First-principles data

Within HSE06, Na2In2SeS3 [C2, #5] is found to have a calculated least direct gap of 2.83 eV and a calculated band gap with spin-orbit coupling of 2.82 eV. In the lab, NaInS1.5Se0.5 (alloy, R-3m) shows a band gap of 2.89 eV (optical reflectance).
RbAg2Cd2Cl7 [I4/mmm, #139] was studied in r²SCAN+rVV10, where its volume equals 25.0 Å³/atom.
ScInS3 [Cmc21, #36] was studied in HSE06 with spin-orbit coupling, where its calculated band gap equals 2.67 eV.
Within r²SCAN+rVV10, Sr2GeSe2S2 [Ama2, #40] is found to have an elastic constant (C44) of 21.8 GPa, an elastic constant (C55) of 24.5 GPa and an elastic constant (C66) of 21.4 GPa.
Mn3B4 [Immm] was studied in r²SCAN+D3, where its volume equals 8.0 Å³/atom. Measurements on Mn3B4 (Immm) find a volume of 8.24 Å³/atom (diffraction).
Ca2MgRhO6 [P21/c] was studied in r²SCAN, where its mean spins with what they induce (Rh) equals 2.86 μB.
Within r²SCAN, cadmium germanium arsenide [I-42d, #122] (same cell size and shape as CdGeP2) is found to have a shear modulus (Hill average) of 29.56 GPa, a Young's modulus (Hill average) of 80.98 GPa, an elastic constant C11 of 134.7 GPa, an elastic constant C12 of 90.60 GPa and an elastic constant C13 of 91.89 GPa. In experiments on unstrained CdGeAs2 (I-42d), the shear modulus is 28 GPa, the Young's modulus is 76.2 GPa, the C11 is 98 GPa (single crystal) and the C13 is 59.6 GPa (single crystal). In experiments on unstrained CdGeAs2 (tetragonal, I-42d), the C12 is 59.6 GPa (single crystal, 298 K).
Holes in Ca2NI [P63/mmc, #194] was studied in HSE06 + SOC, where its Seebeck coefficient at 600 K (doping 1e+18 per cm³) equals 572 μV/K, its Seebeck coefficient at 600 K (doping 1e+19 per cm³) equals 377 μV/K, its Seebeck coefficient at 600 K (doping 1e+20 per cm³) equals 209 μV/K and its Seebeck coefficient at 600 K (doping 1e+21 per cm³) equals 129 μV/K.
Within Meep, on r²SCAN+rVV10, In5Sn2Bi5 [C2/m, #12] is found to have a wire-grid extinction ratio at 193 nm of 3.1 dB and a wire-grid transmittance at 193 nm of 28 %.
Within r²SCAN, Ba4ZnN [I41/a] is found to have a magnetisation of 0.046 T and a spin polarisation at Fermi level of 22 %.
the NaBr(100)/K3P(0001) interface was studied in r²SCAN+rVV10, where its work of separation equals 0.167 J/m², its shortest distance across equals 3.38 Å and its interface dipole equals 0.111 eV.
Within r²SCAN, MgMo3 [P4/nmm, #129] is found to have an energy of formation of 0.15 eV/atom.